Q: What does r2SCAN+rVV10 give for ZrZn in Pm-3m?
A: The density is 7.16 g/cm³, the energy above competing phases is -29 meV/atom, the cohesive energy is 4.16 eV/atom and the states at Fermi level is 0.15 per eV per atom.

Q: What does GGA-PBEsol give for CuAu-ordered Ga₀.₅Al₀.₅N (under biaxial strain of -0.5% in the (001) plane)?
A: The volume is 10.9 Å³ per atom.

Task: estimate the HSE03 result for the (11-20) surface of TiSiC2 in R3m (4.8 Å film).
Answer: calculated smallest direct gap 0.637 eV

Q: What does HSE06 multiphonon and radiative capture coefficients in Shockley-Read-Hall statistics give for Cd in 20 nm of Ga17In19N36?
A: The log10 of the SRH lifetime is -4.58 s.

Q: What does r2SCAN+rVV10 give for trigonal Hf₃Te₄S₂ in P3m1, No. 156?
A: The magnetic moment is 0.00 μB per atom.

Q: What does HSE give for rhombohedral BC₂N in R3m, No. 160?
A: The calculated band gap is 5.02 eV.
Experiment gives BC2N (phase not stated) a band gap of 2.0 eV.

Task: estimate the DD-RSH-CAM with spin-orbit coupling result for hexagonal GeTe in P6₃mc, No. 186.
Answer: calculated excess of the least direct gap over the band gap by DD-RSH-CAM 0.63 eV

Q: What does r²SCAN give for La3FeSb5 in P63/mcm?
A: The largest atomic moment is 3.27 μB, the magnetisation is 0.00 T, the size of the spin polarisation at Fermi level is 0.0 % and the lead of parallel spins over the best other order is -139.4 meV per magnetic atom.

Q: What does GGA-PBE give for MnNiZn2Te4 in Pmm2 (remark: doubtful: the k-mesh, or the interpolation on it, may be too coarse)?
A: The magnetic moment is 0.41 μB per atom.

Task: estimate the r2SCAN+rVV10 result for rhombohedral AgScSe₂ in R-3m, No. 166.
Answer: density 5.94 g/cm³, energy above competing phases 38 meV/atom and cohesive energy 4.43 eV/atom
Measurements on AgScSe2 (orthorhombic, AgErSe2 type, P212121) find a density of 5.33 g/cm³ (X-ray density).

Q: What does r²SCAN give for monoclinic La₂MnCrO₆ in P2₁/c, No. 14?
A: The largest atomic moment is 3.27 μB, the magnetisation is 0.00 T and the lead of parallel spins over the best other order is -30.8 meV per magnetic atom.

Task: estimate the GGA-PBE result for hexagonal KLaO₂ in P6₃/mmc, No. 194.
Answer: volume 19.1 Å³ per atom
In the lab, KLaO2 (R-3m) shows a volume of 18.49 Å³/atom (diffraction).

Q: What does r²SCAN give for hexagonal Yb₅Pb₃ in P6₃/mcm, No. 193?
A: The largest atomic moment is 0.21 μB, the magnetisation is 0.06 T, the size of the spin polarisation at Fermi level is 73 % and the lead of parallel spins over the best other order is 0.0 meV per magnetic atom.

Q: What does r2SCAN+rVV10 give for InVO4 in Cmcm?
A: The magnetic moment is 0.00 μB per atom.

Q: What does HSE give for ScGa(BO3)2 in R-3?
A: The calculated least direct gap is 6.67 eV.

Task: estimate the r²SCAN result for hexagonal TlSr(CO₃)F in P-6m2, No. 187.
Answer: formation energy -2.28 eV per atom